First-principles data

- α-calcium difluoride: DFT (PBEsol) frequency of the lowest Γ-point optical mode (negative values denote imaginary frequencies) 252.9 cm-1, lattice thermal conductivity at 300 K, averaged over x, y and z 9.435 W/(m K), directionally averaged lattice thermal conductivity at 300 K without isotope scattering 9.481 W/(m K); vs expt.: thermal conductivity 10 W/(m K) (295 K)
- BeCdSeTe [Pmm2]: DFT (PBEsol) volume per atom 24.8 Å3/atom
- silver diphosphide [No. 14]: DFT (PBE) theoretical density 4.87 g/cm³, energy above the convex hull of competing phases 12 meV per atom, cohesive energy of the solid 3.20 eV atom⁻¹; vs expt.: density 5.01 g/cm³
- sodium cuprate(III) [No. 12], (010) slab, 8.3 Å thick: r2SCAN meta-GGA calculated band gap 0.67 eV
- stishovite (silicon(IV) oxide), +2% [100] uniaxial strain: PET-OMAD-S (machine-learned potential) energy difference ΔE with respect to the unstrained lattice 3.152 meV per atom, longitudinal stress in uniaxial tension (+) or compression (−) 6.610 GPa
- Cs2Nb2OSe5 [P21]: r²SCAN+rVV10, an upper bound polarisation switching energy barrier Eb 39.8 meV per atom
- MnFe3As2 [P4mm]: r2SCAN meta-GGA theoretical density 7.23 g/cm³, cohesive energy of the solid 3.98 eV atom⁻¹, DOS(EF) 0.479 per eV per atom
- LaGe5 [No. 71]: r2SCAN meta-GGA theoretical density 6.56 g/cm³, energy above the convex hull of competing phases 117 meV per atom, cohesive energy of the solid 4.15 eV atom⁻¹, DOS(EF) 0.43 per eV per atom